First-principles data

Fe2CoNiB4 in Pm was studied in AM05, where its calculated band gap equals 0.0 eV.
monoclinic NiP₂O₅F₂ in C2, #5 was studied in r2SCAN+U, where its net moment equals 0.0 μB per atom.
orthorhombic MgTi₂N₃ in Immm, #71 was studied in r2SCAN, where its density equals 4.69 g/cm³, its energy above competing phases equals 5 meV/atom, its cohesive energy equals 5.94 eV/atom and its states at Fermi level equals 0.27 per eV per atom.
Within r2SCAN, cubic LiLu₂Ru in Fm3̄m, #225 is found to have an energy of formation of -0.3 eV per atom.
hexagonal Ta₂NbN₃ in P6̄m2, #187 was studied in r2SCAN, where its volume equals 11 Å³ per atom.
trigonal NaCu₄S₄ in P3̄m1, #164 was studied in r2SCAN+rVV10, where its least plasma energy over polarisations equals 0.27 eV, its share of sunlight that a flat surface absorbs equals 67 %, its plasmonic quality −ε1/ε2 at 633 nm equals 0.00 and its reflectance at 633 nm equals 14 %.
W2Ta in I4/mmm was studied in PBE+SOC, where its density of states within about 0.2 eV of the Fermi level equals 0.435 states/eV per atom and its mean Fermi velocity equals 7.185 10⁵ m/s.
hexagonal LaMnNi₄ in P6/mmm, #191 was studied in PBE, where its density equals 7.94 g/cm³, its energy above competing phases equals 29 meV/atom, its cohesive energy equals 4.76 eV/atom and its states at Fermi level equals 0.80 per eV per atom.
Within r2SCAN, monoclinic NaNO₃ (nitrate of soda) in P2/c, #13 is found to have a density of 2.24 g/cm³ and a cohesive energy of 3.87 eV/atom. Experimentally, NaNO3 (G0_1 type, R-3c) has a density of 2.257 g/cm³. Experimentally, NaNO3 (R-3c) has a cohesive energy of 1795.4 kJ/mol, or 3.7216 eV per atom (enthalpy of atomisation at 298 K).
Within r2SCAN, NaBa2ReO6 in Fm-3m is found to have a volume of 14 Å³ per atom. When it is measured, the volume is 14.18 Å³/atom (diffraction).
Within PBE, tetragonal TiNiAl₂ in I4/mmm, #139 is found to have an energy of formation of -0.3 eV per atom.
hexagonal IrAl₃ in P6₃/mmc, #194 (biaxially strained by -1.5% in the (0001) plane) was studied in r2SCAN+SOC, where its density of states within about 0.2 eV of the Fermi level equals 0.205 states/eV per atom, its energy relative to the unstrained cell equals 9.968 meV/atom and its mean in-plane stress, positive in tension equals -7.236 GPa.
trigonal CuIr in P3̄m1, #164 was studied in PBEsol, where its lowest optical phonon at the zone centre (negative if imaginary) equals 78.21 cm⁻¹, its resistivity from phonons at 300 K (in the basal plane) equals 11.54 μΩ cm, its resistivity from phonons at 300 K (along c) equals 10.27 μΩ cm, its electron-phonon coupling constant λ equals 0.336 and its electrons' mean free path at 300 K equals 7.038 nm.
Within r2SCAN, orthorhombic CaNiN₂ in Amm2, #38 is found to have a net moment of 0.0 μB per atom.
Within r2SCAN, trigonal NaIr(SO₄)₂ in P3̄, #147 is found to have a density of 4.64 g/cm³, an energy above competing phases of 26 meV/atom and a cohesive energy of 4.42 eV/atom.
Within r2SCAN, Y2SiO4(CO3) in P-1 is found to have a net moment of 0.0 μB per atom.
Within HSE06+D3, rhombohedral Lu₂Po₂S in R3̄m, #166 is found to have an energy of formation of -1.5 eV per atom.
Within r2SCAN+rVV10, tetragonal Pb₃IBrF₄ in I4mm, #107 is found to have a volume of 22 Å³ per atom.
rock-salt lead sulphide (biaxially strained by +1.2% in the (001) plane) was studied in PBEsol, where its lowest optical phonon at the zone centre (negative if imaginary) equals 41.90 cm⁻¹.
tetragonal Pt₄Al₅Si₃ in P4̄2m, #111 (wavelength: 585, thickness: 10) was studied in PBEsol, where its least plasma energy over polarisations equals 5.48 eV and its ratio of the second-greatest to the greatest of the three principal plasma energies equals 1.
Within PBEsol, rhombohedral K₄BeSb₂ in R3̄m, #166 is found to have a lowest optical phonon at the zone centre (negative if imaginary) of 27.63 cm⁻¹.
Within r2SCAN+rVV10, rhombohedral GaBiPo in R3̄m, #166 is found to have a calculated band gap of 0.0 eV.
Within revPBE+D3(BJ), tetragonal Al₃PSb₂ in I4̄m2, #119 (shear strain of +3.38% between the [001] and [100] directions) is found to have a hole mass (harmonic mean over directions) of 0.220 m_e.
Within Boltzmann equation in r2SCAN, LuCo(BO3)2 in R-3 (temperature: 300, grain: 20) is found to have a mean lattice thermal conductivity at 300 K by the Boltzmann equation in r2SCAN of 13.92 W/(m K), a lattice thermal conductivity in its worst direction at 300 K by the Boltzmann equation in r2SCAN of 12.81 W/(m K), a ratio of the best direction's lattice thermal conductivity to the worst's at 300 K by the Boltzmann equation in r2SCAN of 1.13, a mean width of the phonons, as a share of their frequency, at 300 K by the Boltzmann equation in r2SCAN of 0.9 %, a share of the lattice thermal conductivity that is tunnelling between modes at 300 K by the Boltzmann equation in r2SCAN of 2 % and a lattice thermal conductivity in r2SCAN at 300 K in grains of 20 nm of 4.3 W/(m K).